First-principles data

1. altaite (lead telluride): GFN1-xTB (tight binding) V/N 30 Å3/atom [measured: volume 33.61 Å³/atom (298 K, diffraction)]
2. Hg1 In3 Na2 [P3m1]: DFT-r2SCAN mass per unit volume 6.37 g cm⁻³, energy relative to the most stable decomposition products 7 meV atom⁻¹, E_coh per atom 1.87 eV atom⁻¹, density of states at the Fermi energy 0.37 per eV per atom